DFT results

| Formula | Space group | System | Theory | Remark | Result | experimental value |
|---|---|---|---|---|---|---|
| TaC | P63/mmc | - | GGA-PBEsol | - | shear modulus of elasticity 224 GPa; Young's modulus of elasticity 550 GPa | TaC (B1, Fm-3m): shear modulus = 220 GPa (300 K); TaC (Fm-3m): Young's modulus = 550 GPa |
| La4Bi2N2Se | C2/m | - | r2SCAN+rVV10 | - | real permittivity ε′ at 633 nm 10; Im(ε) at 633 nm 3.5 | - |
| AgAlGeSe4 | I-4 | - | G0W0@r2SCAN (with r2SCAN's spin-orbit coupling added) | - | theoretical G₀W₀+SOC gap difference E_g(direct) − E_g(fundamental) 0.00 eV | - |
| LaBi3Se6 | P21/m | Se interstitial | r2SCAN+rVV10 with HSE06 band edges | further charges may be stable | transition level (0/−2) above E_v 1.17 eV; transition level (0/−2) below E_c 0.40 eV | - |
| CoTi3Sn2(PO4)6 | P1 | - | r2SCAN+U and HSE06 | signs depend on the cell's orientation | piezo constant e21 0.04 C/m²; piezo constant e22 -0.03 C/m²; piezo constant e23 0.00 C/m²; piezo constant e24 -0.24 C/m²; piezo constant e25 -0.01 C/m²; piezo constant e26 0.01 C/m² | - |
| strontium chlorapatite (Sr5(PO4)3Cl) | - | at T = 300 K | r2SCAN meta-GGA | - | 50% quantile of the κ_L-weighted phonon frequency distribution 41 cm⁻¹; 90% quantile of the κ_L-weighted phonon frequency distribution 139 cm⁻¹ | - |
| ZnNi4O5 | C2/m | - | r2SCAN+U | - | MFP above which phonons contribute half of κ_L at 300 K from the Boltzmann transport equation with r²SCAN+U 117.4 nm; relative weight of four-phonon processes in the scattering of heat-conducting phonons at 300 K (r2SCAN+U Boltzmann transport) 8.2 % | - |
| C10H17Br2N3 | P21 | - | r2SCAN+rVV10 shifted to the HSE06 gap | - | threshold energy for direct absorption of 1 per micrometer 4.08 eV; theoretical offset of the absorption onset above the band gap 0.08 eV; threshold energy for direct absorption of 10 per micrometer 4.08 eV; α at 589 nm (direct transitions only) 0.00 per μm; maximum theoretical PV efficiency for a 0.5-micrometer-thick absorber (direct absorption only) 0.0 % | - |
| PtPd6Cu | P4/mmm | neutral missing Cu atom, relative to the pure elements, supercell of 32 atoms | HSE06 hybrid DFT | doubtful: it includes the strain energy of another functional's geometry | E_f 1.66 eV | - |
| nalipoite (NaLi2PO4) | - | - | r2SCAN shifted to the HSE06 gap | - | refractive index in the long-wavelength limit 1.54; clamped-ion dielectric permittivity ε(∞) 2.38; n at 589 nm 1.55; static electronic birefringence 0.004; optical birefringence at 589 nm 0.004; V_d 82 | refractive index = 1.54 (nalipoite, single crystal, at 589 nm, middle principal value) |
| Y2AlGaO6 | P21/c | - | MACE-MPA-0+D3(BJ) (machine-learned potential) | - | Hill shear modulus 100.1 GPa; E_VRH 256.0 GPa; highest zone-center phonon frequency of the computed cell 691.5 cm⁻¹; mixing energy relative to YGaO3 and YAlO3 in the Pnma structure 3.712 meV/atom; ν (Hill average) 0.278; speed of sound (longitudinal, polycrystalline) 7.540 km s⁻¹ | - |
| c-In2O3 | - | N-for-O substitution complexed with an interstitial H atom | r2SCAN meta-GGA | - | metastable triple donor level (+3/+2) above E_v 0.34 eV; metastable double donor level (+2/+1) above E_v 0.23 eV; metastable donor level (+1/0) above E_v 0.27 eV | - |
| Si0.57Ba0.25Al0.12B0.06O0.56N0.74 glass | - | - | r2SCAN+rVV10 | a learned potential made the glass | mean Z*_Al 2.61 e; mean Z*_B 1.75 e; mean Z*_Ba 2.69 e; mean Z*_N -2.28 e; mean Z*_O -1.99 e; mean Z*_Si 3.01 e | - |
| TiW3 (010) | Immm | film thickness 8.9 Å | HSE06 hybrid DFT | - | theoretical bandgap energy 0.00 eV | - |
| C14H8Cl4N2OS | P-1 | - | r2SCAN+rVV10 | - | electron effective mass m* 7.90 mₑ | - |
| CoNi | P4/nmm | - | HSE06 hybrid DFT | - | density of states N(E) averaged over approximately E_F ± 0.2 eV 0.442 states/eV per atom; spin polarization around the Fermi energy -58.08 %; maximum atom-resolved spin moment 2.070 μ_B | CoNi (alloy, Fm-3m): ordered moment = 1.8 μB (for Co, neutron diffuse scattering) |
| V2NbSb | Ama2 | - | SevenNet-0 (machine-learned potential) | - | lowest Γ-point phonon frequency excluding acoustic modes (imaginary reported as negative) 78.02 cm⁻¹ | - |
| CaAuBi2 | P4/nmm | - | r2SCAN+rVV10 | - | σ_abs/V for a small spherical nanoparticle in water at λ = 400–700 nm 18 μm²/μm³; σ_abs/V for a small spherical nanoparticle in water at λ = 700–1350 nm 4.9 μm²/μm³ | - |
| HoSe2 | P4/nmm | - | r2SCAN with spin–orbit coupling | The undoped crystal's own electrons and holes change the coefficient by 10 μV/K or more up to 10²⁰ per cm³ at 300 K, up to 10²¹ at 600 K and up to 10²¹ at 900 K, and the second set's often at heavier doping and lower temperature too. Those values hang on the overlap, and on giving electrons and holes the same relaxation time. r2SCAN can close a real gap | S (undoped, τ ∝ 1/DOS, 300 K) 1 μV/K; S (undoped, τ ∝ 1/DOS, 600 K) 4 μV/K; S (undoped, τ ∝ 1/DOS, 900 K) 6 μV/K | - |
| CuCoF4 | Cmmm | - | r2SCAN+U | - | Δa/a_0 in percent at a ΔV/V_0 of 1% 0.41; Δb/b (%) per 1% ΔV/V 0.36; linear strain along c (%) per 1% increase in volume 0.24 | - |
| TaV2Rh | P42/mmc | - | r2SCAN meta-GGA | - | reflectivity for light of wavelength 450 nm 62 %; reflectivity for light of wavelength 550 nm 69 %; reflectivity for light of wavelength 633 nm 69 %; reflectivity for light of wavelength 650 nm 69 % | - |
| Ni2CuIn | P4/mmm | - | HSE06 hybrid DFT | - | density of states N(E) averaged over approximately E_F ± 0.2 eV 0.224 states/eV per atom | - |
| MgV2O2F6 | P1 | - | r2SCAN+U | - | cell volume per atom 13.6 A^3/atom | - |
| 2H-WS2 | P63/mmc | C-for-S substitution | HSE06 hybrid DFT | - | acceptor level (0/−1) above E_v 0.53 eV; acceptor level (0/−1) below E_c 0.98 eV; double acceptor level (−1/−2) above E_v 1.42 eV; double acceptor level (−1/−2) below E_c 0.08 eV | - |
| CsYMo2O8 | P2/c | electrons | HSE06 with spin–orbit coupling | - | (PF/τ)_max (300 K) 7.0 ×10¹⁰ W/(m K² s); (PF/τ)_max (600 K) 12 ×10¹⁰ W/(m K² s); (PF/τ)_max (900 K) 14 ×10¹⁰ W/(m K² s) | - |
| CeAsO3 | P21/c | - | r2SCAN+U | - | distance to the convex hull 6 meV/atom; ρ_calc 6.08 g/cc | - |
| BaIrAl4 | Pmma | 193Ir Mössbauer spectrum | r2SCAN meta-GGA | - | Ir IS vs. Ir metal 0.78 mm/s | - |
| Sr2ZnSbO6 | P21/c | - | r2SCAN meta-GGA | - | magnetization M 0.10 μB/atom | - |
| Ti2ZnIn | P4/mmm | - | r2SCAN meta-GGA | - | avg. spin mag. moment per Ti (own + induced) 1.18 μ_B | - |
| Cs2K4Fe2O5 | C2/m | - | r2SCAN+U | - | cell volume per atom 21.2 A^3/atom | volume = 21.66 Å³/atom (diffraction) |
| Mg4FeO5 | P-1 | - | r2SCAN+U | - | distance to the convex hull 10 meV/atom; ρ_calc 4.08 g/cc | - |
| Sr8MgAl2 | Immm | - | r2SCAN meta-GGA | - | mean Sr Bader volume 29.4 Å³; mean Mg Bader volume 72.3 Å³; mean Al Bader volume 71.5 Å³ | - |